{"compound": "Mo4Ir", "space_group": "I4/m", "method": "DFT (r2SCAN)", "DOS near E_F (about ±0.2 eV) [states/eV per atom]": 1.058, "Voigt–Reuss–Hill shear modulus [GPa]": 84.66, "aggregate Young's modulus Y (VRH) [GPa]": 231.1, "C11 [GPa]": 416.7, "C12 [GPa]": 181.7, "C13 [GPa]": 259.1}
{"compound": "NaScF4 (sodium scandium tetrafluoride)", "space_group": "P31", "method": "DFT (r2SCAN)", "bulk modulus B_0 [GPa]": 66}
{"compound": "Ag2Ni3Cl8", "space_group": "C2/m", "method": "r2SCAN+U", "Ni–Cl nearest-neighbor distance [Å]": 2.39, "Ag–Cl nearest-neighbor distance [Å]": 2.57}
{"compound": "La5C2Cl9", "space_group": "P-1", "method": "DFT (r2SCAN)", "average volume per atom [Å3/atom]": 25, "measured": "volume 24.48 Å³/atom (diffraction)"}
{"compound": "In3AsSe3", "space_group": "Pmn21", "method": "HSE06 + spin-orbit coupling", "undoped thermopower S at 600 K with relaxation time inversely proportional to the DOS [uV/K]": -825, "undoped thermopower S at 900 K with relaxation time inversely proportional to the DOS [uV/K]": -543}
{"compound": "Ba3Sb2O", "space_group": "Pbam", "system": "paired Ba-on-Sb and Sb-on-Ba antisites, charge: 0", "method": "r2SCAN+rVV10", "site-exchange energy for two neighboring atoms [eV]": 4.07}
{"compound": "Ba2CuAuO4", "space_group": "P4/mmm", "system": "(100) in-plane biaxial strain of -3%, no out-of-plane cell relaxation", "method": "DFT-PBEsol", "lowest Γ-point phonon frequency excluding acoustic modes (imaginary reported as negative) [cm^-1]": 68.02}
{"compound": "a-Al2O3 with a HfY overlayer", "method": "r2SCAN with HSE06 band edges", "remark": "a learned potential made the glass; doubtful", "p-type barrier height [eV]": 4.95}
{"compound": "Y6AmO12", "space_group": "R-3", "method": "DFT (r2SCAN)", "Am–O nearest-neighbor distance [Å]": 2.07, "Y–O nearest-neighbor distance [Å]": 2.21}
{"compound": "CuAlSe2 (copper aluminum diselenide)", "space_group": "R3m", "method": "DFT (r2SCAN)", "F_vib(50 K) [meV/atom]": 32, "F_vib(100 K) [meV/atom]": 27, "F_vib(298 K) [meV/atom]": -25, "F_vib(600 K) [meV/atom]": -164, "F_vib(1000 K) [meV/atom]": -408}
{"compound": "TaNb12Sn3", "space_group": "Pmmm", "method": "DFT (r2SCAN)", "ρλ along the worst axis [×10⁻¹⁶ Ω m²]": 19.2}
{"compound": "L12 PtCu3", "system": "under uniaxial strain of +3% in the [110] direction, other dimensions fixed", "method": "MEAM (force field)", "remark": "without LO-TO splitting", "highest optical phonon frequency at Γ [cm^-1]": 188}
{"compound": "Ti2CrNi", "space_group": "Fm-3m", "method": "DFT (r2SCAN)", "interband part of Im ε(ω) at a photon energy of 3 eV": 22, "interband part of Im ε(ω) at a photon energy of 5 eV": 10}
{"compound": "NiVO4", "space_group": "C2/c", "system": "double counting: following, bands: r2scan, kelvin: 600", "method": "r2SCAN+DMFT at 600 K, paramagnetic", "largest persistent on-site moment along one axis in the paramagnetic DMFT solution [μ_B]": 0.90}
{"compound": "SnS2", "space_group": "R-3m", "method": "r2SCAN+rVV10", "m_n* parallel to the (001) plane [m_e]": 0.35, "electron effective mass m_e* along the c direction [m_e]": 0.62}
{"compound": "DyPd2Sn", "space_group": "Fm-3m", "system": "Sn-119 Mossbauer data", "method": "DFT (r2SCAN)", "Sn isomer shift δ (vs. CaSnO3 or SnO2) [mm/s]": 1.56, "Sn Mössbauer ΔE_Q [mm/s]": 0.00}